Computed values

Within PET-OMAD-S (machine-learned potential), Ba2Ca2GaSn (P-1) is found to have an atomic volume of 35.7 Å3/atom. Within MACE-MPA-0 (machine-learned potential), HfRh2Fe (P4/mmm) (remark: not the ground state) is found to have an atomic volume of 15.1 Å3/atom. Within LDA, 2H-WSe2 (P63/mmc) (-1% uniaxial strain along [0001]) is found to have an atomic volume of 19.3 Å3/atom. Experiment gives unstrained WSe2 (P63/mmc) a volume of 20.15 Å³/atom (diffraction). NaIn2GaI4 (P2/m) (-1.5% uniaxial strain along [001]) was studied in PET-MAD-S 1.6 (machine-learned potential), where its atomic volume equals 38.0 Å3/atom. LaAuIn (Pnma) was studied in r2SCAN, where its atomic volume equals 25.6 Å3/atom. Experiment gives LaAuIn (P-62m) a volume of 24.79 Å³/atom (diffraction). Mn₅SiO₁₂ (Cmmm) was studied in r2SCAN, where its atomic volume equals 8.9 Å3/atom. Within BEEF-vdW, NbCrCo (Imma) (at 3 GPa) is found to have an atomic volume of 13.1 Å3/atom. NiIrO₄ (I4₁md) was studied in r2SCAN, where its atomic volume equals 9.9 Å3/atom. Within r2SCAN, RbNp₂F₈ (C2/m) is found to have an atomic volume of 15.8 Å3/atom. Within GAM, WMoRhRu (Pmmm) is found to have an atomic volume of 14.8 Å3/atom. Within r2SCAN, Mo2Al3B2 (Cmmm) is found to have an atomic volume of 12.1 Å3/atom. Within HSE06, YPt₂Ge₂ (P4/nmm) is found to have an atomic volume of 18.4 Å3/atom. PbO₂ (I4₁/amd) ((100) in-plane biaxial strain of -3%) was studied in PET-MAD-S 1.6 (machine-learned potential), where its atomic volume equals 15.5 Å3/atom. In experiments on unstrained PbO2 (P42/mnm), the volume is 13.87 Å³/atom (diffraction). Pt₂Al₃ (P6₃/mmc) (at 9 GPa) was studied in LAK, where its atomic volume equals 16.3 Å3/atom. Ag₇SeS₂F₂ (Imm2) was studied in r2SCAN, where its atomic volume equals 20.1 Å3/atom. Nb₃SIBr₆ (P3m1) was studied in r2SCAN+rVV10, where its atomic volume equals 26.0 Å3/atom. Within r2SCAN, ErPdSb (F-43m) is found to have an atomic volume of 23.1 Å3/atom. Zr₃Rh₅ (Cmmm) was studied in r2SCAN, where its atomic volume equals 16.4 Å3/atom. Li2SiO3 (Cmc21) was studied in r2SCAN+rVV10, where its atomic volume equals 9.7 Å3/atom. When Li2SiO3 (Cmc21) is measured, the volume is 9.83 Å³/atom (298 K, diffraction). Within r2SCAN, LaPdMnGe2 (I-4m2) is found to have an atomic volume of 19.6 Å3/atom. low-temperature V₃O₅ was studied in HSE06, where its atomic volume equals 10.2 Å3/atom. Measurements on it find a volume of 10.24 Å³/atom (diffraction). Sn4Cd2STe5 (P3m1) was studied in MACE-MPA-0 (machine-learned potential), where its atomic volume equals 30.1 Å3/atom. Ru₂Nb₂C₃ (P1̄) was studied in HSE06, where its atomic volume equals 11.7 Å3/atom. Ir4Si3 (Ia-3d) was studied in r2SCAN, where its atomic volume equals 13.8 Å3/atom.